Computed values

Bi₃Zn₄Cs (space group P4/mmm, tetragonal) by PBEsol → electronic DOS in a window of about ±0.2 eV centered on the Fermi energy 0.130 states/eV per atom, Hill-averaged shear modulus GH 5.07 GPa, Young's modulus E in the Hill approximation 14.22 GPa, elastic tensor component C11 34.42 GPa, elastic tensor component C12 24.59 GPa, elastic tensor component C13 20.56 GPa
FeSi-type RuSi (space group P2₁3, cubic) by r2SCAN → ruthenium electric field gradient (Vzz) 11.5 ×10²¹ V/m², electric field gradient asymmetry η at the ruthenium nucleus 0.00, absolute value of the nuclear quadrupole coupling constant of ruthenium 128 MHz, highest nuclear quadrupole resonance frequency of ruthenium 38.5 MHz, silicon electric field gradient (Vzz) -3.41 ×10²¹ V/m², electric field gradient asymmetry η at the silicon nucleus 0.00
Bi₃IrMn (space group Cmmm, orthorhombic) by r2SCAN → mass density 11.15 g cm⁻³, average nearest-neighbor distance 2.772 Å, unit cell dimension a 9.113 Å, cell length b 13.98 Å, lattice parameter c 4.085 Å, mean Ir-site bond distance (CN = 9) 2.801 Å
wurtzite BeO by Boltzmann equation in the hybrid HSE06 → fractional contribution of the wave-like channel to κph at room temperature (BTE, HSE06 force constants) 0.00 %, ratio of largest to smallest principal lattice thermal conductivity at room temperature from the phonon Boltzmann equation at the HSE06 level 1.01, smallest principal value of the HSE06 BTE lattice thermal conductivity tensor at room temperature 386.10 W/(m·K), average phonon broadening relative to mode frequency at room temperature from the BTE with the HSE06 hybrid functional 0.20 %, κl,avg (HSE06, T = 300 K) 388.9 W/(m·K) [measured: thermal conductivity = 370 W/(m K) (300 K)]
Cd₂TeSe (space group I-42d, tetragonal) by HSE06 → theoretical minimum direct energy gap 1.46 eV
TiZr₃O₈ (space group P-43m, cubic) by DD-r²SCANH → theoretical band-gap energy 5.58 eV
Zr2Al3 (space group Fdd2) by r2SCAN → CIE L* 76, CIE a* 2, CIELAB b* 1, C* (CIELAB color) 2
CuCa (space group R-3m, rhombohedral) by r2SCAN (remark: doubtful) → average band velocity magnitude at EF 5.367 10⁵ m/s, directionally averaged bare plasma frequency 4.926 eV, ωp (basal plane) 5.005 eV
SnSr₂BaO₅ (space group Immm, orthorhombic) by r2SCAN (remark: has imaginary modes; without LO-TO splitting) → highest Γ-point phonon frequency 726 1/cm
PbB₄O₇ (space group Pmn2₁, orthorhombic) by r2SCAN → O a-axis RMS displacement at 298 K 0.062 Å, b-axis RMS displacement of O at 298 K 0.065 Å, rms vibrational amplitude of oxygen in the c direction at 298 K 0.063 Å
cubic NdTe(100)/orthorhombic Cd₂GeAs₄(001) by r²SCAN+rVV10 (remark: this method failed a lab check: work of separation) → W_sep 0.84 J m⁻²
GaScN₂ (space group P3m1, trigonal), at a pressure of 3 GPa by r2SCAN → volume 12.7 Å^3/atom
Bi₂InTi₈ (space group C2/m, monoclinic) by r2SCAN → average QTAIM atomic volume of Ti 15.5 Å3, average QTAIM atomic volume of In 26.0 Å3, average QTAIM atomic volume of Bi 29.9 Å3
CaTlO₂Br (space group P2₁/m, monoclinic) by r²SCAN shifted to the HSE06 gap → index of refraction for b-polarized light (589 nm) 1.90, refractive index at 589 nm in a direction 16° from the a axis 1.98, principal index of refraction at λ = 589 nm with vibration direction 17° from c 2.09
W₃V₈Zr (space group P3m1, trigonal) by r2SCAN (remark: metallic, and in good metals electrons carry most of the heat) → Pugh's ductility index (B/G) 2.79, longitudinal acoustic velocity 5.70 km/s, sound velocity vT (shear mode) 2.81 km/s, average elastic wave velocity vm 3.15 km/s, θD 384 K, lower limit of lattice thermal conductivity 1.1 W/(m·K)
AuPbO₂ (space group P-1, triclinic) by r2SCAN → average QTAIM atomic volume of Pb 22.7 Å3, average QTAIM atomic volume of Au 22.3 Å3, average QTAIM atomic volume of O 12.2 Å3